{"formula": "CaCo4O5", "sg": "C2/c", "xc": "r²SCAN+U", "mass per unit volume [g/cc]": 4.56}
{"formula": "trigonal manganese platinum telluride MnPtTe3", "sg": "#164", "xc": "r²SCAN+rVV10", "mass per unit volume [g/cc]": 7.85, "decomposition energy (negative if stable) [meV/atom]": 57, "E_coh [eV/atom]": 3.84, "total density of states (TDOS) at EF [per eV per atom]": 0.22}
{"formula": "In3Se2S", "sg": "Cm", "case": "sheet, 2 layers", "xc": "PET-MAD-S 1.6+D3(BJ) (machine-learned potential)", "cleaving energy [J/m^2]": 0.31}
{"formula": "tetragonal Ni-Cu-Al compound NiCuAl2", "sg": "#123", "xc": "r²SCAN", "remark": "without LO-TO splitting", "maximum zone-center phonon frequency (no LO-TO splitting) [cm⁻¹]": 365}
{"formula": "hexagonal rubidium sodium arsenide Rb2NaAs", "sg": "#194", "xc": "HSE", "theoretical smallest valence-to-conduction band separation at the same k-point [eV]": 0.70}
{"formula": "tetragonal hafnium scandium nitride HfScN2", "sg": "#123", "case": "superlattice with a 1 + 1 repeat", "xc": "GGA-PBE", "theoretical energy gap [eV]": 0.00}
{"formula": "tetragonal lead platinum selenide PbPt2Se3", "sg": "#92", "xc": "r²SCAN", "formation enthalpy [eV/atom]": -0.42}
{"formula": "monoclinic bismuth dioxide", "sg": "#15", "xc": "r²SCAN+rVV10", "atomic volume [Å³/atom]": 14.0, "measured": "volume 13.98 Å³/atom (diffraction)"}